r2SCAN+rVV10 run on triclinic Mn3Sb4N4H10O2S8 (space group P-1, No. 2) finished: average net Bader charge per Mn atom = 1.43 e, average net Bader charge per Sb atom = 1.22 e, average net Bader charge per O atom = -1.34 e, average net Bader charge per N atom = -0.81 e, average net Bader charge per H atom = 0.44 e, average net Bader charge per S atom = -0.96 e
rVV10 run on monoclinic Pt3TeS5 (space group Cm, No. 8), under uniaxial strain of +3% in the [010] direction finished: lowest optical phonon frequency at Γ (imaginary shown as negative) = 56.77 1/cm
DFT-r2SCAN run on orthorhombic ScLa3S6 (space group Pnnm, No. 58), T/K = 600 finished: ω at 50% κph accumulation (100 nm grains) = 55 1/cm, ω at 90% κph accumulation (100 nm grains) = 146 1/cm
r2SCAN+rVV10 run on orthorhombic InKFr2Sb2 (space group Ibam, No. 72) finished: modulus of the antimony nuclear quadrupole coupling e²Qq/h = 335 MHz, highest Sb NQR frequency = 100 MHz
DFT-r2SCAN run on orthorhombic ordered Hf0.5Ti0.5 (space group Cmcm, No. 63) finished: elastic modulus c11 = 231 GPa, elastic modulus c12 = 50.8 GPa, elastic modulus c13 = 62.5 GPa, elastic modulus c22 = 190 GPa, elastic modulus c23 = 81.2 GPa, elastic modulus c33 = 173 GPa
DFT-r2SCAN run on hexagonal GaSrPO (space group P6_3mc, No. 186) finished: nearest-neighbour bond length d(Ga–O) = 1.86 Å, nearest-neighbour bond length d(Ga–P) = 2.41 Å, nearest-neighbour bond length d(Sr–O) = 2.41 Å
r2SCAN + SOC run on hexagonal Al4SiC4 finished: Seebeck coefficient S of the undoped material at 900 K = -622 μV/K
r2SCAN+U run on trigonal HfNiTeO6 (space group P-31c, No. 163) finished: Curie–Weiss temperature = -16 K
DFT-r2SCAN run on rhombohedral V3LiO6 (space group R3, No. 146) finished: largest local moment = 1.23 μ_B, μ0M = 0.49 T, energy by which FM order is favored over the best competing order = 36 meV per magnetic atom
r2SCAN + SOC run on rhombohedral Ni3MnZrSc (space group R3m, No. 160) finished: orbital moment per Ni atom (M ∥ a) = 0.020 μ_B
DFT-HSE06 run on gamma-silver tungsten oxide finished: calculated min. direct gap = 3.31 eV, calculated Eg^SOC = 3.22 eV, calculated smallest direct gap including spin–orbit coupling (SOC) = 3.22 eV; vs experiment: band gap = 3.21 eV (powder, diffuse reflectance)
r2SCAN+rVV10 run on Li5Sn2 (space group R-3m) finished: K0 = 32 GPa
r2SCAN+rVV10 run on monoclinic C8H6Br2O4 (space group P2_1/c, No. 14) finished: volume = 11 A^3/atom; vs experiment: volume = 11.89 Å³/atom (173 K, diffraction)
DFT-r2SCAN run on (103)-oriented tetragonal CdCuAgSiSe4 surface (space group I-4, No. 82), Se-terminated, with Si beneath, from the bulk band edges finished: E_vac − E_CBM = 4.7 eV
the Boltzmann equation for a metal (r2SCAN, scaled by Ziman's formula, with PBEsol's spin-orbit correction) run on trigonal LuNa2S2 (space group P-3m1, No. 164), spin-orbit: if heavy finished: Ziman resistivity ρe-ph at T = 77 K (r²SCAN plus SOC correction, if any) = 4.69 μΩ cm
r2SCAN+rVV10 run on amorphous La95Zr5 oxide (remark: a learned potential made the glass) finished: cv (harmonic, 100 K) = 0.177 J/g·K, cv (harmonic, 150 K) = 0.246 J/g·K, cv (harmonic, 200 K) = 0.291 J/g·K, cv (harmonic, 250 K) = 0.319 J/g·K, cv (harmonic, 300 K) = 0.337 J/g·K, cv (harmonic, 400 K) = 0.358 J/g·K
DFT-PBEsol run on trigonal CrCsSO6 (space group P312, No. 149) finished: ΔEf = -1.5 eV atom⁻¹
DFT-r2SCAN run on monoclinic Ti2Y2SiO9 (space group C2/m, No. 12) finished: occupation n_4d per Y atom = 1.1, VBM-referenced center of mass of the occupied Y 4d partial DOS = -2.45 eV, occupation n_3d per Ti atom = 1.9, VBM-referenced center of mass of the occupied Ti 3d partial DOS = -3.14 eV, occupation n_3p per Si atom = 0.9, VBM-referenced center of mass of the occupied Si 3p partial DOS = -3.86 eV
DFT-HSE06 run on kesterite-type CZGeS, interstitial H (H_i) finished: transition level (1+/1−) above Ev = 1.19 eV, transition level (1+/1−) below Ec = 0.71 eV
r2SCAN+rVV10 run on BaIn6Bi2 (space group P4/mmm) finished: bare intraband plasma frequency ħω_p = 4.91 eV, energy of the lowest plasmon mode = 10.63 eV, quasi-static Q_LSPR (−ε1/ε2) at 633 nm = 0.81, solar energy absorption of an opaque layer = 26 %, T_lum (film thickness 10 nm) = 15 %, width of the hyperbolic region = 0.00 eV
DFT-r2SCAN run on YScZn6 (space group P4/mmm) finished: intensity reflection coefficient at 450 nm = 56 %, intensity reflection coefficient at 550 nm = 54 %, intensity reflection coefficient at 633 nm = 51 %, intensity reflection coefficient at 650 nm = 51 %
DFT-r2SCAN run on tetragonal IrNi3 (space group I4/mmm, No. 139) finished: Curie temperature TC = 761 K, mean-field transition temperature TMF = 945 K, Curie–Weiss temperature = 920 K, bandwidth of the spin-wave dispersion = 1180 meV
DFT-r2SCAN run on rhombohedral GaLuB2O6 (space group R-3, No. 148) finished: me* = 0.58 m0
DFT-r2SCAN run on Pd11In5 (space group P2/m) finished: plasma frequency ωp = 3.85 eV, root-mean-square Fermi velocity = 6.47 ×10⁵ m/s, ρ0 × λ = 22.5 ×10⁻¹⁶ Ω m², smallest principal plasma frequency = 3.60 eV, largest principal value of ωp = 4.26 eV, best-axis ρλ = 20.0 ×10⁻¹⁶ Ω m²
DFT-PBEsol run on NiRhF6 (space group R-3) finished: total magnetic moment per atom = 0.4 μ_B/atom
r2SCAN+rVV10 run on rhombohedral ordered BiGaS1.5Te1.5 (space group R3m, No. 160) finished: mass density = 6.512 g/cc, avg. NN distance rNN = 2.777 Å, a-axis length = 3.961 Å, lattice parameter c = 58.35 Å, ⟨dNN⟩ (Bi site, 6-fold coordination) = 2.972 Å
r2SCAN shifted to the HSE06 gap run on tetragonal Bi2Ni4Zr2HfSb2 (space group I-42m, No. 121) finished: calculated optical absorption onset relative to Eg = 0.86 eV, direct-transition absorption onset at α = 10 × 10⁴ cm⁻¹ = 1.69 eV, absorption coefficient at 589 nm from direct transitions = 50 per μm, η_max of an ideal 0.5 μm thick solar cell (direct transitions only) = 7.5 %
DFT-r2SCAN run on CaPt2Zn3 (space group P6/mmm) finished: imaginary dielectric function ε2 (interband only) at 0.5 eV = 101, imaginary dielectric function ε2 (interband only) at 0.75 eV = 48, imaginary dielectric function ε2 (interband only) at 1 eV = 27, imaginary dielectric function ε2 (interband only) at 1.25 eV = 24, imaginary dielectric function ε2 (interband only) at 1.5 eV = 17, imaginary dielectric function ε2 (interband only) at 2 eV = 9.7
DFT-r2SCAN run on orthorhombic ZrY3As4 (space group Cmmm, No. 65), P at the As position (P_As) (next to 4 Y and 2 Zr), 1 out of 16 finished: DOS within ~0.4 eV of EF = 0.247 states/eV per atom
DFT-r2SCAN run on TiV5Mo6 (space group Immm) finished: CIELAB lightness = 82, a* value = -2, CIELAB b* = 3, C*ab = 3
DFT-PBEsol run on orthorhombic NiLa2S4 (space group Fmmm, No. 69) finished: K0 = 92 GPa
DFT-r2SCAN run on CaP2S6 (space group C2/c), at 300 K finished: median speed of heat-carrying phonons along the highest-κ direction = 1.7 km s⁻¹, median heat-carrier lifetime in the most thermally conductive direction = 1.6 ps